Computed values

HSE06 predicts that cubic perovskite BaSnO3 has a calculated bandgap of 2.6 eV. In the lab, it shows a band gap of 2.95 eV (cubic perovskite, single crystal, optical transmission).

PBE predicts that MgPbSe2 [R-3m] has an atomic volume of 26 Å³/atom.